Pd2NiSi2 (#156); PBEsol+DMFT; coefficient of the T-linear term in the electronic heat capacity: 11.535 mJ/(mol K²)
Co2GaGe (#225); PBEsol+DMFT; coefficient of the T-linear term in the electronic heat capacity: 27.156 mJ/(mol K²)
Ni3AgAu2In6 (R-3), +1.5% biaxial strain in the (0001) plane; PBEsol+DMFT; coefficient of the T-linear term in the electronic heat capacity: 14.95 mJ/(mol K²)
WNi2 (#71); PBEsol+DMFT; coefficient of the T-linear term in the electronic heat capacity: 5.025 mJ/(mol K²)
La3Fe2Ge4 (#12), under +2.4% shear between [100] and [010]; PBEsol+DMFT; coefficient of the T-linear term in the electronic heat capacity: 25.524 mJ/(mol K²)
Ti6CrNi5 (#65); PBEsol+DMFT; coefficient of the T-linear term in the electronic heat capacity: 41.04 mJ/(mol K²)
YNi2P2 (#129), cell parameters taken from YIr2P2; PBEsol+DMFT; coefficient of the T-linear term in the electronic heat capacity: 6.450 mJ/(mol K²)
TaMoRu3Pt3 (P-6m2); PBEsol+DMFT; coefficient of the T-linear term in the electronic heat capacity: 13.072 mJ/(mol K²)
MoRu6Co3 (#156); PBEsol+DMFT; coefficient of the T-linear term in the electronic heat capacity: 58.49 mJ/(mol K²)
HfRuIrTl (#216), cell parameters taken from HfRuIrAl; PBEsol+DMFT; coefficient of the T-linear term in the electronic heat capacity: 1.060 mJ/(mol K²)
Ru2Cu (I4/mmm); PBEsol+DMFT; coefficient of the T-linear term in the electronic heat capacity: 5.991 mJ/(mol K²)
Ti2CoAl (#160); PBEsol+DMFT; coefficient of the T-linear term in the electronic heat capacity: 8.332 mJ/(mol K²)
NbWS3Se (#1); PBEsol+DMFT; coefficient of the T-linear term in the electronic heat capacity: 5.940 mJ/(mol K²)
CaRh2GaSi (#107); PBEsol+DMFT; coefficient of the T-linear term in the electronic heat capacity: 4.660 mJ/(mol K²)
ordered Zr0.5Ti0.5SeTe (#156), at a pressure of 3 GPa; PBEsol+DMFT; coefficient of the T-linear term in the electronic heat capacity: 2.466 mJ/(mol K²)
FeZn2Al6 (P-62m), +1% biaxial strain in the (0001) plane; PBEsol+DMFT; coefficient of the T-linear term in the electronic heat capacity: 12.096 mJ/(mol K²)
Ti3Te (#221); PBEsol+DMFT; coefficient of the T-linear term in the electronic heat capacity: 17.264 mJ/(mol K²)
Mg2RuIn (P63/mmc); PBEsol+DMFT; coefficient of the T-linear term in the electronic heat capacity: 4.504 mJ/(mol K²)
Mn23C6 (#225), at a pressure of 4.5 GPa; PBEsol+DMFT; coefficient of the T-linear term in the electronic heat capacity: 155.64 mJ/(mol K²)
HfAuCoZn (F-43m); PBEsol+DMFT (remark: not the ground state); coefficient of the T-linear term in the electronic heat capacity: 24.604 mJ/(mol K²)
A15 Nb3Ga (Pm-3n); PBEsol+DMFT; coefficient of the T-linear term in the electronic heat capacity: 18.684 mJ/(mol K²); vs experiment: Sommerfeld coefficient = 46 mJ/(mol K²) (by heat capacity)
LaRu2B2, (010) film, about 9 Å thick, with Nd for the outermost La; PBEsol+DMFT; coefficient of the T-linear term in the electronic heat capacity: 6.360 mJ/(mol K²)
Zr2VS4Te2 (Cm); PBEsol+DMFT; coefficient of the T-linear term in the electronic heat capacity: 39.510 mJ/(mol K²)
Hf2Co6B (#225); PBEsol+DMFT; coefficient of the T-linear term in the electronic heat capacity: 34.902 mJ/(mol K²)
Rh4Co (#12); PBEsol+DMFT; coefficient of the T-linear term in the electronic heat capacity: 31.525 mJ/(mol K²)
TiWO3(100) surface (#12), slab thickness = 10.4 Å; PBEsol+DMFT; coefficient of the T-linear term in the electronic heat capacity: 6.150 mJ/(mol K²)
ordered TiW0.5Mo0.5SSe3 (#25); PBEsol+DMFT; coefficient of the T-linear term in the electronic heat capacity: 7.902 mJ/(mol K²)
AuPdSn (#216), cell parameters taken from AuInSn; PBEsol+DMFT; coefficient of the T-linear term in the electronic heat capacity: 3.690 mJ/(mol K²)
FeAl (Pm-3m); PBEsol+DMFT; coefficient of the T-linear term in the electronic heat capacity: 10.996 mJ/(mol K²)
HfTiNbSn (#99), -1.6% isotropic strain within the (001) plane; PBEsol+DMFT; coefficient of the T-linear term in the electronic heat capacity: 7.580 mJ/(mol K²)
Pd5Ag3 (#65); PBEsol+DMFT; coefficient of the T-linear term in the electronic heat capacity: 10.400 mJ/(mol K²)
Cr3Os (#223); PBEsol+DMFT; coefficient of the T-linear term in the electronic heat capacity: 17.780 mJ/(mol K²)